Simulation summary

At the r2SCAN+rVV10 level, TaRuBiO₇ (space group P6₃mc, #186) shows a total magnetic moment per atom of 0.00 μB per atom.
According to r2SCAN + SOC, InAgTeS₄ (space group Imma, #74) (remark: The undoped crystal's own electrons and holes change the coefficient by 10 μV/K or more up to 10¹⁸ per cm³ at 600 K and up to 10¹⁹ at 900 K, and the second set's often at heavier doping and lower temperature too. Those values, of which some even have their sign reversed, hang on the gap, and on giving electrons and holes the same relaxation time. r2SCAN usually makes a gap too narrow. HSE06 gives these bands a gap of 1.16 eV) has an intrinsic Seebeck coefficient at 600 K with DOS scattering of -663 uV/K and an intrinsic Seebeck coefficient at 900 K with DOS scattering of -440 uV/K.
At the r²SCAN level, CsPb(BF4)3 (space group Cm) shows a per-atom electron population of the occupied B(2p) states of 0.8, a VBM-referenced center of mass of the occupied B 2p partial DOS of -4.42 eV, a per-atom electron population of the occupied F(2p) states of 5.5 and a VBM-referenced center of mass of the occupied F 2p partial DOS of -2.21 eV.
According to r²SCAN, GaMo₂Ti (space group Ama2, #40) has a 450 nm reflectance of 58 %, a 550 nm reflectance of 56 %, a 633 nm reflectance of 59 % and a 650 nm reflectance of 59 %.
According to r²SCAN, Mo₈Al₃N₁₆ (space group P2/m, #10) has a density of 6.15 g/cm3, a ΔE vs. competing phases of 234 meV/atom, a cohesive energy E_c of 5.42 eV atom⁻¹ and a N(E_F) of 0.39 per eV per atom.
At the HISS level, the (100) surface of Ga3Al2P5 (space group Imm2) (5.8 Å film) shows a valence band maximum below the vacuum level of 6.25 eV.
According to r2SCAN+rVV10, β-zinc diphosphide (space group P2₁/c, #14) has a volume of 19.4 Å³/atom. In experiments on ZnP2 (P41212), the volume is 19.99 Å³/atom (diffraction).
According to PBEsol, a neutral O monovacancy (VO) (site 6 of 6) in CuMg₂TeO₆ (space group P1, #1) (30-atom cell) has a calculated widest DOS gap near the Fermi level E_F of 0.989 eV and a calculated energy gap between occupied and unoccupied states of 0.061 eV.
According to r2SCAN+U, KV2(P2O7)2 (space group P-1) has a mean K Bader volume of 19.9 Å^3, a mean V Bader volume of 7.2 Å^3, a mean P Bader volume of 2.8 Å^3 and a mean O Bader volume of 15.6 Å^3.
According to r²SCAN, ordered Hf₀.₅Ti₀.₅Zn (space group P4/mmm, #123) has an orbital-resolved DOS at E_F for Hf 5d (eV⁻¹ per Hf atom) of 0.61, an orbital-resolved DOS at E_F for Ti 3d (eV⁻¹ per Ti atom) of 0.76 and an orbital-resolved DOS at E_F for Zn 3d (eV⁻¹ per Zn atom) of 0.011.
At the r2SCAN+U level, Cs2LiTi3F12 (space group R-3m) shows a total magnetic moment per atom of 0.17 μB per atom.
At the r2SCAN + SOC level, LuNb₃P₆O₂₄ (space group R3, #146) shows a r2SCAN gap with SOC of 3.10 eV.
According to r²SCAN, a film of La₂Ni₃ on diamond(001) has an areal energy density of the interface of 3.06 J/m2.
According to r²SCAN, Mn₄MgGe₃ (space group P4/nmm, #129) has a density of 5.75 g/cm3, a ΔE vs. competing phases of 66 meV/atom, a cohesive energy E_c of 3.45 eV atom⁻¹ and a N(E_F) of 0.40 per eV per atom.
According to r²SCAN, ZnZr₆Te₂ (space group P-62m, #189) has a density of states at the Fermi energy of 0.41 per eV per atom.
According to vdW-DF-cx, Y₂La₃Cd (space group P4/mmm, #123) (remark: doubtful: it includes the strain energy of another functional's geometry) has a formation energy per atom of -0.08 eV atom⁻¹.
At the r²SCAN level, In₅IrPr (space group P4/mmm, #123) shows an interband ε_2 averaged over 800–2500 nm of 29.
According to r²SCAN, Al₂In₃La₂ (space group C2/m, #12) has a mean La Bader volume of 25.3 Å^3, a mean In Bader volume of 28.9 Å^3 and a mean Al Bader volume of 21.9 Å^3.
At the r²SCAN level, ordered W₀.₇₅Mo₀.₂₅Cr (space group P4/mmm, #123) shows a 450 nm reflectance of 60 %, a 550 nm reflectance of 59 %, a 633 nm reflectance of 57 % and a 650 nm reflectance of 57 %.
According to r2SCAN+rVV10, Ba2CeCdS5 (space group Cmc21) has a hole effective mass along c of 1.4 m_e, a m_h* along a of 1.7 m_e and a m_h* along b of 30 m_e.
According to r²SCAN, In₆S₇ (hexaindium heptasulfide) (space group P2₁/m, #11) has an average QTAIM charge of In of 1.17 e and an average QTAIM charge of S of -1.00 e.
According to r2SCAN+rVV10, CdZnTe₂(112) (P-4m2) [zincblende (110)] on SrBi₂O₄(100) (C2/m) has a work of separation W_sep of 0.32 J/m2, a d_min (film–substrate) of 2.32 Å and an interface dipole potential of 1.32 eV.
According to r2SCAN+rVV10, TiRu(110) (Pm-3m) on SiO₂(10-10) (P3₂21) has a d_min (film–substrate) of 1.94 Å.
According to r²SCAN, DyCo4B (space group P6/mmm) has a boron electric field gradient (V_zz) of -0.50 ×10²¹ V/m², a (V_xx − V_yy)/V_zz at the B site of 0.44, a B NQCC (absolute value) of 0.493 MHz and a highest nuclear quadrupole resonance frequency of boron of 0.254 MHz.
At the HSE06 level, As incorporated on the N sublattice adjacent to Sc incorporated on the Ga sublattice (AsN–ScGa) in GaN (gallium mononitride) shows a (2+/+) CTL above the VBM of 0.04 eV, a (2+/+) CTL below the CBM of 3.16 eV, a (+/0) CTL above the VBM of 0.50 eV and a (+/0) CTL below the CBM of 2.69 eV.
According to r2SCAN+rVV10, amorphous 78.8HfO₂–21.2Nb₂O₅ (mol%) (remark: a learned potential made the glass; this method failed its lab check; its conductivities tend to be low) has an Allen–Feldman κ at 600 K of 1.00 W/(m K).
According to r²SCAN, BaGe₂O₂N₂ (space group Pbcn, #60) has a density of 5.54 g/cm3.
At the r²SCAN level, TaAm₃LiO₆ (space group R-3c, #167) shows a density-of-states mass of conduction electrons of 1.9 m_e, an effective DOS N_c (T = 300 K) of 6.4e+19 cm^-3, an energy of the next same-spin conduction band above the lowest conduction band of 0.40 eV, an effective mass of holes of 16 m_e, a density-of-states mass m_d* for holes of 11 m_e and an effective density of states at the valence band edge at 300 K of 8.8e+20 cm^-3.
At the PBEsol on HSE06 bands + SOC level, AlInPAs (space group R3m, #160) (+1% biaxial strain in the (0001) plane) (remark: doubtful) shows a hole mobility μ_h normal to the plane of strain at 300 K of 149.9 cm²/Vs.
According to r2SCAN shifted to the HSE06 gap, NpRb₄O₅ (space group I4, #79) has a zero-frequency electronic refractive index of 1.75, an electronic contribution to the dielectric constant of 3.05, an index of refraction at 589 nm of 1.78, a Δn (long-wavelength limit) of 0.084, a birefringence Δn at 589 nm of 0.085 and an Abbe number of 35.
At the r2SCAN+rVV10 level, Sb-121 Moessbauer spectrometry of Bi₂Sb₂Te₃ (space group R-3m, #166) shows a Sb isomer shift relative to InSb of -6.00 mm/s and a (V_xx − V_yy)/V_zz at the Sb site of 0.00.
At the r²SCAN level, PtCuF₆ (space group P-1, #2) shows a m_e* at 20° from c of 7.1 m_e, a conduction-band effective mass at 40° to the b direction of 15 m_e and an electron effective mass at 25° from the normal to the bc plane of 23 m_e.